Calculated properties

CrHS2 in I41md by DFT-PBE => enthalpy of formation -0.46 eV/atom
NaSb(BF4)F3 in P1 by DFT-PBE => enthalpy of formation -2.67 eV/atom
Ag2InGe in P4/mmm by SevenNet-0 (machine-learned potential) => enthalpy of formation 0.10 eV/atom
TlWF6 in R-3m by DFT-r2SCAN => enthalpy of formation -2.64 eV/atom
Li2FeVO4 in Pm by DFT-r2SCAN => enthalpy of formation -2.16 eV/atom
UNi2 in Fd-3m by DFT-r2SCAN => enthalpy of formation -0.21 eV/atom; vs measured: UNi2 (P63/mmc): formation enthalpy = -113.7 kJ/mol (295 K, solution calorimetry in liquid aluminium)
gray elemental selenium by r²SCAN+D3 => enthalpy of formation 0.00 eV/atom; vs measured: Se (P21/c): formation enthalpy = 2.151 kJ/mol (0 K, evaluated calorimetry)
FeVF6 in P2/c by r²SCAN+rVV10 => enthalpy of formation -2.98 eV/atom